Computed values

1. lonsdaleite silicon, +0.75% (0001) biaxial strain: EDIP (force field) (remark: without LO-TO splitting) highest zone-center phonon frequency 625 cm⁻¹ [lab value: unstrained Si (4-layer polytype, P63/mmc): highest zone-centre phonon = 516 cm⁻¹ (powder, Raman at room temperature)]
2. Cs2ZnGeTe4 (space group I-42m, No. 121), lattice fixed to that of Cs2ZnSnTe4: PET-OMat-S (machine-learned potential) (remark: without LO-TO splitting) highest zone-center phonon frequency 217 cm⁻¹
3. Mg2TaN3 (space group C2/m, No. 12): r2SCAN meta-GGA (remark: has imaginary modes; without LO-TO splitting) highest zone-center phonon frequency 731 cm⁻¹
4. PdAuNiSn2 (space group P3m1, No. 156), +0.5% (10-10) biaxial strain: MACE-MPA-0 (machine-learned potential) (remark: without LO-TO splitting) highest zone-center phonon frequency 193 cm⁻¹
5. CuRuTeO6 (space group C2/c, No. 15): PBEsol+U (remark: without LO-TO splitting) highest zone-center phonon frequency 675 cm⁻¹
6. hexagonal tungsten mononitride (space group P-6m2, No. 187): SevenNet-0 (machine-learned potential) (remark: without LO-TO splitting) highest zone-center phonon frequency 309 cm⁻¹
7. LaRh2Zn3 (space group P6/mmm, No. 191), uniaxially strained by -1% along [1-100]: r2SCAN meta-GGA (remark: without LO-TO splitting) highest zone-center phonon frequency 239 cm⁻¹
8. SrGe2F6 (space group C2/c): r2SCAN meta-GGA (remark: without LO-TO splitting) highest zone-center phonon frequency 558 cm⁻¹
9. Ba3SnS4 (space group Pmm2), at 4 GPa: DFT (PBEsol) (remark: without LO-TO splitting) highest zone-center phonon frequency 275 cm⁻¹
10. VClBr3 (space group Pmn21): r2SCAN+D3(BJ) (remark: without LO-TO splitting) highest zone-center phonon frequency 468 cm⁻¹
11. sodium yttrium oxide (space group P63/mmc, No. 194), [11-20] axis strained by +2%, remaining dimensions unchanged: DFT (PBEsol) (remark: without LO-TO splitting) highest zone-center phonon frequency 508 cm⁻¹
12. LiP (space group P21/c): r2SCAN meta-GGA (remark: without LO-TO splitting) highest zone-center phonon frequency 428 cm⁻¹
13. Cd3PbS3Te (space group P3m1, No. 156): r2SCAN meta-GGA (remark: without LO-TO splitting) highest zone-center phonon frequency 288 cm⁻¹
14. Hf4C3 (space group R-3m, No. 166): r2SCAN meta-GGA (remark: without LO-TO splitting) highest zone-center phonon frequency 650 cm⁻¹
15. HfMnCuRh (space group F-43m), on the lattice of HfMnIrRh: DFT (PBEsol) (remark: without LO-TO splitting) highest zone-center phonon frequency 183 cm⁻¹
16. Ti5Ru (space group Cmmm, No. 65): r2SCAN meta-GGA (remark: without LO-TO splitting) highest zone-center phonon frequency 263 cm⁻¹
17. copper(I) dicyanamide (space group Cmcm, No. 63): r2SCAN+rVV10 (remark: without LO-TO splitting) highest zone-center phonon frequency 2397 cm⁻¹ [lab value: highest zone-centre phonon = 2294 cm⁻¹ (powder, Raman and infrared spectroscopy)]
18. Mg2Hg3Se3Te2 (space group R3m, No. 160), +3% biaxial (0001) strain at constant perpendicular cell length: r2SCAN meta-GGA (remark: without LO-TO splitting) highest zone-center phonon frequency 289 cm⁻¹
19. Si2Te3 (space group P-31m): r2SCAN+rVV10 (remark: without LO-TO splitting) highest zone-center phonon frequency 492 cm⁻¹
20. BaAgBSe3 (space group C2/m, No. 12), pressure: 6 GPa: r2SCAN meta-GGA (remark: without LO-TO splitting) highest zone-center phonon frequency 760 cm⁻¹
21. K2PdAs2 (space group Cmcm, No. 63): r2SCAN+rVV10 (remark: without LO-TO splitting) highest zone-center phonon frequency 287 cm⁻¹
22. ordered Hf0.5Ti0.5Au (space group P4mm, No. 99), -2.25% (001) biaxial strain: PET-MAD-S 1.6 (machine-learned potential) (remark: without LO-TO splitting) highest zone-center phonon frequency 245 cm⁻¹
23. Mg2Zn2SeTe3 (space group P-4m2, No. 115): HSE06 hybrid DFT (remark: without LO-TO splitting) highest zone-center phonon frequency 310 cm⁻¹
24. YCuW2O8 (space group P-1, No. 2): r2SCAN meta-GGA (remark: without LO-TO splitting) highest zone-center phonon frequency 912 cm⁻¹